According to r²SCAN, migration of the O vacancy in Y2O3 (yttria) (bixbyite, q = +2) (remark: not checked against measurements) has a barrier height for a single migration step of 2.93 Å (second-shortest distance) of 1.15 eV.
At the HSE level, the (010) surface of La3Pt3Ge (P-1) (10.9 Å film) shows a calculated energy band gap of 0.00 eV.
At the r2SCAN+U level, Mn2PaO6 (I4/mmm, #139) shows a volume-specific absorption cross-section σ_abs/V of a small sphere in H₂O (400–700 nm) of 9.3 μm²/μm³ and a volume-specific absorption cross-section σ_abs/V of a small sphere in H₂O (700–1350 nm) of 16 μm²/μm³.
At the r²SCAN level, AgInGaSn (Pmm2, #25) shows a free-carrier plasma energy without interband screening of 8.02 eV, an unscreened plasma energy (minimum over polarisation directions) of 7.55 eV, an energy of the lowest plasmon mode of 11.93 eV, a Q_LSP (−ε′/ε″) at 633 nm of 1.5, an absorptance averaged over the solar spectrum in the opaque limit of 17 % and a visible light transmission (VLT) through a 10 nm film of 14 %.
According to HSE, La2CF2 (P-3m1, #164) has a calculated E_g^dir of 1.57 eV and a calculated E_g (with SOC) of 1.53 eV.
According to r²SCAN, Ga4AlP4Sb (Imm2, #44) (-1% (001) biaxial strain) has a lowest optical-branch frequency at the BZ center (negative for an imaginary mode) of 66.96 1/cm.
At the r2SCAN + spin-orbit coupling level, Ba4SeS3 (Cmmm, #65) shows an electronic band gap at the r2SCAN+SOC level of 2.39 eV.
At the r2SCAN + spin-orbit coupling level, p-type transport in Si(PO4)(OH) (C2/c, #15) shows a peak thermoelectric power factor per relaxation time at room temperature of 16 ×10¹⁰ W/(m K² s), a peak thermoelectric power factor per relaxation time at 600 K of 35 ×10¹⁰ W/(m K² s) and a peak thermoelectric power factor per relaxation time at 900 K of 45 ×10¹⁰ W/(m K² s).
According to r2SCAN+rVV10, tetragonal Pd4Se(100) on top of cubic CdTe(110) has a closest atomic contact across the interface of 2.58 Å and an interface dipole Δ of 0.42 eV.
According to r2SCAN+rVV10, Rb4Bi3SbSe8 (R-3m) has a volume per atom of 31.3 Å^3/atom.
At the GW (G₀W₀@r2SCAN) level, Ba2Mn2OSe2F2 (I4/mmm, #139) shows a QP weight at the VBM of 0.73 and a quasi-particle pole strength at the conduction band bottom of 0.71.
According to r2SCAN+rVV10, a vertical In2Se3-tet/PtTe2 heterostructure of monolayers has an E_bind of 13.3 meV/Å^2, an interlayer distance of 3.66 Å and an interface dipole Δ of 0.0197 eV.
According to GGA-PBEsol, Tl2HgGeTe4 (I-42m) has a volume per atom of 30.2 Å^3/atom. Measurements on it find a volume of 30.85 Å³/atom (175 K, diffraction).
According to a model fitted to full electron-phonon transport (PBEsol, on bands fitted to HSE06's, with spin-orbit coupling), PtSnS (P213, #198) has a highest direction-averaged hole power factor (PF), modeled by a fit to full matrix elements of 54 μW/(cm K²).
At the r2SCAN, from the optical spectrum level, Sc4Mg3Cu (P4/mmm, #123) shows an intraband plasma energy ħω_p of 3.67 eV.
According to r²SCAN, Na2Cr2US6 (C2/m, #12) has a ΔE_hull of 21 meV/atom, a cohesion energy of 4.34 eV atom⁻¹, a crystal density of 4.14 g cm⁻³ and a ΔE_f with SOC of -1.402 eV atom⁻¹.
According to Boltzmann equation in r2SCAN, Ag2O3 (disilver trioxide) (Fdd2, #43) has a ratio of coherence conductivity κ_c to total lattice thermal conductivity κ_L at room temperature (BTE with the r2SCAN functional) of 1.60 %, an anisotropy factor κ_lat(max)/κ_lat(min) at room temperature from the BTE with the r2SCAN meta-GGA of 2.58, a r2SCAN BTE phonon thermal conductivity κ_ph in the direction of poorest heat conduction at room temperature of 12.96 W/m-K, an average phonon broadening relative to mode frequency at room temperature from the BTE with the r2SCAN functional of 0.54 % and a lattice thermal conductivity (κ_xx + κ_yy + κ_zz)/3 at room temperature in r2SCAN of 23.53 W/m-K.
According to r2SCAN + spin-orbit coupling, p-type transport in LaPtSbO6 (P312, #149) (remark: The holes are so heavy that they may hop rather than move in bands, which the calculation assumes) has a Seebeck coefficient α for a doping density of 1e+18/cm³ at 600 K of 837 μV/K, a Seebeck coefficient α for a doping density of 1e+19/cm³ at 600 K of 638 μV/K, a Seebeck coefficient α for a doping density of 1e+20/cm³ at 600 K of 440 μV/K and a Seebeck coefficient α for a doping density of 1e+21/cm³ at 600 K of 241 μV/K.
According to r²SCAN, Ac3WO6Cl3 (P63/m, #176) has a shortest W–O distance of 1.94 Å, a shortest Ac–O distance of 2.52 Å and a shortest Ac–Cl distance of 3.05 Å.
According to r2SCAN + spin-orbit coupling, Na2AuP (Cmcm, #63) has a magnitude of the valence-band spin splitting of 0.00 meV, a linear-in-k valence-band spin-splitting parameter of 0.00 eV Å, a magnitude of the conduction-band spin splitting of 0.00 meV and a conduction-band spin-splitting constant α of 0.00 eV Å.
According to r²SCAN, MgZr3N (Pm-3m) has a D(E_F) of 0.46 per eV per atom.
According to GGA-PBEsol, SnPbSi2CGe3 (Cm, #8) has a calculated energy band gap of 0.00 eV.
According to r²SCAN, Mn2Pt3Ga (C2/m, #12) has a shortest Mn–Pt distance of 2.67 Å and a shortest Pt–Ga distance of 2.67 Å.
According to r²SCAN, Tl2SnO3 (Pnma, #62) (remark: without LO-TO splitting) has a highest Γ-point phonon frequency of 581 1/cm.